formula & symmetry & case & theory & remark & result & experiment \\
\hline
Ga in place of Ge at the interface of NiGe(212) on Ge(001) & - & 0.78×10¹⁴ per cm² & r²SCAN & the Fermi level reaches a band edge; an idealized interface; this method failed its lab check & n-SBH shift relative to the undoped interface 0.01 eV & - \\
Au2Rb5CsBr4 & C2/m, No. 12 & (001) plane strained biaxially by -0.5% & r²SCAN & - & strain energy per atom 0.101 meV atom⁻¹; mean in-plane stress σ_∥ (positive = tensile) -0.076 GPa & - \\
Ti2Sc2SbAs & I4mm, No. 107 & - & r²SCAN & - & mean Bader atomic volume of scandium 12.4 Å³; mean Bader atomic volume of titanium 14.6 Å³; mean Bader atomic volume of antimony 33.9 Å³; mean Bader atomic volume of arsenic 28.9 Å³ & - \\
Na7CN2 & C2/m, No. 12 & - & r²SCAN & - & net spin moment 0.00 Bohr magnetons per atom & - \\
glassy C36H20O6Si38 (2.075 g/cc) & - & - & r²SCAN & a learned potential made the glass & dielectric constant κ (static) 8.30 & - \\
Ca2VO4 & Pbam & spins ferromagnetic & rMS-RPBEl & doubtful & CBM effective mass 3.23 m_0 & - \\
Sb2Te3 & Fdd2, No. 43 & - & PBEsol & doubtful: the gap is so narrow that the bands may be inverted & CBM effective mass 0.13 m_0 & - \\
Ti2Co3Ge2 & R3m & - & r²SCAN & - & density of states at the Fermi energy 0.52 per eV per atom & - \\
Mn2Tl2O7 & Fd-3m, No. 227 & - & r2SCAN+U & - & Curie temperature (Tc) 139 K; mean-field ordering temperature 211 K; Weiss temperature θ_W 211 K; energy width of the spin-wave spectrum 49 meV; D_sw 75 meV Å²; A_ex 1.5 pJ/m & Curie temperature = 120 K, Curie-Weiss temperature = 175 K \\
cubic perovskite HgRbF3 & - & - & r²SCAN & - & bulk modulus 60 GPa & - \\
Pt2YCa & P4/mmm, No. 123 & - & r²SCAN & - & reflectivity at 450 nm 47 %; reflectivity at 550 nm 61 %; reflectivity at 633 nm 68 %; reflectivity at 650 nm 68 % & - \\
W4ZrY & F-43m, No. 216 & - & r²SCAN & - & formation energy per atom 0.06 eV/atom & - \\
ScInGa2N4 & Cm & - & HSE12s & - & maximum zone-centre phonon frequency ω_max of the modelled cell 697.7 cm⁻¹ & - \\
Bi2MgO6 & P-31m, No. 162 & - & PBEsol & doubtful: the gap is so narrow that the bands may be inverted & hole effective mass m_h* harmonically averaged over directions 3.460 m_0 & - \\
Sc2TaB6 & P6/mmm & - & r²SCAN & - & modulus of rigidity 245 GPa; modulus of elasticity 547 GPa; ν 0.12; crystal density 6.49 g/cc; bulk modulus 236 GPa; universal anisotropy 0.11 & - \\
BaMoCl6 & R-3 & - & r2SCAN+U+rVV10 & - & abs(C_Q) for Mo 8.09 MHz; highest NQR transition frequency for Mo 2.43 MHz; chlorine electric field gradient (V_zz) 11.8 ×10²¹ V/m²; η_Q(Cl) 0.14; abs(C_Q) for Cl 23.4 MHz; highest NQR transition frequency for Cl 11.7 MHz & - \\
Ni2Mn & Cmcm, No. 63 & - & r2SCAN with spin–orbit coupling & - & spin contribution to the magnetization 1.67 T & - \\
CuMg2As2O8 & P-1, No. 2 & (001) face, thickness t = 18.6 Å & optB88-vdW & doubtful: it includes the strain energy of another functional's geometry & surface formation energy 0.68 J m⁻² & - \\
anatase TiO2 & I41/amd & -2% biaxial strain in the (001) plane & r²SCAN & - & calculated energy gap 2.75 eV & unstrained TiO2 (anatase, I41/amd): band gap = 3.2 eV (bulk) \\
InPt6Sb & P4/mmm, No. 123 & - & r²SCAN & - & mean Bader atomic volume of platinum 17.2 Å³; mean Bader atomic volume of indium 12.9 Å³; mean Bader atomic volume of antimony 14.8 Å³ & - \\
AgRbF3 & I4/mcm, No. 140 & - & r2SCAN with spin–orbit coupling & The undoped crystal's own electrons and holes change the coefficient by 10 μV/K or more up to 10²¹ per cm³ at 300 K, up to 10²¹ at 600 K and up to 10²¹ at 900 K, and the second set's often at heavier doping and lower temperature too. Those values, of which some even have their sign reversed, hang on the overlap, and on giving electrons and holes the same relaxation time. r2SCAN can close a real gap. HSE06 gives these bands no gap & a-axis Seebeck coefficient α_a (undoped, T = 300 K) -5 μV K⁻¹; a-axis Seebeck coefficient α_a (undoped, T = 600 K) -7 μV K⁻¹; a-axis Seebeck coefficient α_a (undoped, T = 900 K) -1 μV K⁻¹; intrinsic Seebeck coefficient along the c axis at 300 K -14 μV K⁻¹; intrinsic Seebeck coefficient along the c axis at 600 K -11 μV K⁻¹; intrinsic Seebeck coefficient along the c axis at 900 K -3 μV K⁻¹ & - \\
SrV3B4O12 & P1, No. 1 & - & r2SCAN+U & - & Curie temperature (Tc) 88 K; mean-field ordering temperature 215 K; Weiss temperature θ_W 188 K; energy width of the spin-wave spectrum 151 meV; D_sw 81 meV Å²; A_ex 0.80 pJ/m & - \\
TiCrCs2S4 & Fddd, No. 70 & - & r2SCAN+rVV10 & - & ΔE_hull 58 meV atom⁻¹; cohesive energy E_c 4.24 eV/atom; crystal density 3.33 g/cc & - \\
IrNi4Sc & F-43m, No. 216 & - & r2SCAN with spin–orbit coupling & - & spin contribution to the magnetization 0.37 T & - \\